LaMgRu in Cmce | r2SCAN meta-GGA | elastic constant (C11): 56.9 GPa | elastic constant (C12): 44.1 GPa | elastic constant (C13): 44.5 GPa | elastic constant (C22): 133 GPa | elastic constant (C23): 32.3 GPa | elastic constant (C33): 67.5 GPa
Cu2ZnSnSe4 in I-42m, Li substituting for Cu, 1 in 10 | r2SCAN meta-GGA | lattice constant a: 5.692 Å | lattice constant c: 11.47 Å | mean distance from the doped site to its 4 nearest neighbours: 2.494 Å | change in volume per atom: 0.406 %
Sm2Mo3O12 in C2/c | r2SCAN meta-GGA (remark: 4f levels left out) | energy above hull: 0.0 meV/atom | density: 5.45 g/cm³ [experiment: Sm2Mo3O12 (phase not stated): density 5.36 g/cm³]
ZnZr8N4 in I4/m | r2SCAN meta-GGA | field gradient Vzz (Zn): 1.28 ×10²¹ V/m² | field gradient's asymmetry (Zn): 0.00 | quadrupole coupling size (Zn): 3.78 MHz | highest NQR line (Zn): 1.13 MHz | field gradient Vzz (N): -0.54 ×10²¹ V/m² | field gradient's asymmetry (N): 0.44
Mn2As3P5 in P1 | DFT (PBEsol) | lowest optical phonon at the zone centre (negative if imaginary): 122.1 cm⁻¹
Rh2TiGe in I4/mmm | r2SCAN meta-GGA | plasma frequency: 2.93 eV | rms Fermi velocity: 3.99 ×10⁵ m/s | resistivity times mean free path: 28.4 ×10⁻¹⁶ Ω m² | lowest plasma frequency: 1.93 eV | highest plasma frequency: 4.28 eV | resistivity times mean free path along best axis: 15.0 ×10⁻¹⁶ Ω m²
lunar caustic in R3c, F_O | r²SCAN with HSE06 band edges | zero phonon line (electron capture at charge 0): 2.04 eV | relaxation energy (electron capture at charge 0): 0.62 eV | mean phonon energy (electron capture at charge 0): 56 meV | classical barrier to nonradiative capture (electron capture at charge 0): 0.81 eV | emission peak if radiative (electron capture at charge 0): 1.42 eV | emission width at 300 K (electron capture at charge 0): 0.49 eV
Ag2PdCl4 in Cmce, holes | HSE06 + spin-orbit coupling | highest power factor over relaxation time (300 K): 15 ×10¹⁰ W/(m K² s) | highest power factor over relaxation time (600 K): 38 ×10¹⁰ W/(m K² s) | highest power factor over relaxation time (900 K): 51 ×10¹⁰ W/(m K² s)
FeZr3F15 in R-3c | r²SCAN + spin-orbit coupling | spin magnetisation: 0.26 T
CaTaP2 in R-3m | DFT (PBEsol) | resistivity times mean free path, ρλ (mean over directions): 14.34 10⁻¹⁶ Ω m² | resistivity times mean free path, ρλ (in the basal plane): 11.45 10⁻¹⁶ Ω m² | resistivity times mean free path, ρλ (along c): 28.89 10⁻¹⁶ Ω m² | Poisson's ratio (Hill average): 0.247 | longitudinal speed of sound in a polycrystal: 5.510 km/s | transverse speed of sound in a polycrystal: 3.192 km/s
Ta2RuPtSn2 in I-42d, C_Sn | r²SCAN with HSE06 band edges (remark: further charges may be stable) | unpaired electrons (charge +4): 0.00 | unpaired electrons (charge +2): 2 | unpaired electrons (charge 0): 0.00 | unpaired electrons (charge -1): 1
NaNd3GeS7 in P63, (10-10)-oriented surface, a half-occupied layer of Na termination above S, from the bulk band edges | HSE06 hybrid DFT (remark: 4f levels left out) | surface ionization energy: 4.6 eV
Cs2SiCl4Br2 in I4/mmm | DFT-LDA | hole mass (harmonic mean over directions): 1.157 m_e | shear modulus (Hill average): 9.58 GPa | Young's modulus (Hill average): 24.57 GPa | elastic constant C11: 34.65 GPa | elastic constant C12: 10.42 GPa
Zr3SBr7 in P3m1 | r²SCAN+rVV10 | calculated band gap: 0.8 eV
MgFeW2N4 in P21/m | r2SCAN meta-GGA | nearest neighbours (W–N): 2.10 Å | nearest neighbours (Fe–N): 2.16 Å | nearest neighbours (Mg–N): 2.18 Å
Sr3Mg2In4 in C2/m | r2SCAN meta-GGA | permittivity at 633 nm (ε1): -4.2 | permittivity at 633 nm (ε2): 19
WTa2Al8 in C2/m, -1% uniaxial strain along [001] | r2SCAN meta-GGA | lattice constant a: 9.296 Å | lattice constant b: 3.799 Å | lattice constant c: 9.828 Å | density: 7.450 g/cm³ | mean distance to the nearest neighbour: 2.678 Å | shortest distance from Al to its first shell of neighbours: 2.661 Å
BaBiBS4 in C2/m, V_B, in the growth that favours it most | r²SCAN with HSE06 band edges | formation energy with Fermi level in mid gap: 0.42 eV
chromium tetraboride in Immm, -0.8% uniaxial strain along [100] | DFT (PBEsol) | volume: 7 Å³ per atom [experiment: unstrained CrB4 (Immm): volume 7.45 Å³/atom (diffraction)]
tetragonal silicon(IV) sulfide | r2SCAN meta-GGA | rms displacement along one axis at 298 K (Si): 0.095 Å | rms displacement along one axis at 298 K (S): 0.110 Å
ZrSiTe4 in Cmc21 | r²SCAN+rVV10 | shear modulus: 21.0 GPa | Young's modulus: 51.0 GPa | Poisson ratio: 0.21 | density: 5.95 g/cm³ | hydrostatic bulk modulus: 26.5 GPa | universal anisotropy index: 1.1
CdZnTe2 in R3m, Zn on Cd's site, in the growth that favours it most | r²SCAN+rVV10 with HSE06 band edges | formation energy with Fermi level in mid gap: -0.07 eV
C13H13NO2S in P-1 | r²SCAN+rVV10 | field gradient Vzz (N): -8.04 ×10²¹ V/m² | field gradient's asymmetry (N): 0.06 | quadrupole coupling size (N): 3.97 MHz | highest NQR line (N): 3.03 MHz | field gradient Vzz (S): -18.2 ×10²¹ V/m² | field gradient's asymmetry (S): 0.94
MoNi8 in I4/mmm | r2SCAN meta-GGA | net moment: 0.2 μB per atom